Calculated properties

Crystal	Space group	Method	Volume per atom [A^3/atom]	experiment
orthorhombic LiSiB₆	Cmce	r²SCAN	8.8	-
orthorhombic CoNiSi₂ (cobalt nickel silicide)	Pmc2₁	rev-vdW-DF2	11.9	-
tetragonal MgZn₂S₂Se	I4̄m2	WC	21.8	-
CsAgCdTe2	I-4m2	mBEEF	35.4	-
sursassite (Mn₂Al₃Si₃O₁₁(OH)₃)	-	HSEsol	8.9	volume = 9.33 Å³/atom (diffraction)
YbAg2P2	P-3m1	GGA-PBEsol	18.7	-
trigonal GeAt₂	P3̄m1	vdW-DF-cx	37.0	-
orthorhombic In₂SeBr₂Cl₂	Fmmm	MACE-MPA-0 (machine-learned potential)	34.4	-
Pd6AuZn	C2/m	r²SCAN	15.0	-
HfSn2SiO8	Immm	GGA-PBEsol	11.2	-
triclinic Ag₂HgGeTeSSe₂	P1	PET-OMat-S+D3(BJ) (machine-learned potential)	26.3	-
CaCd4	Immm	r²SCAN	24.1	-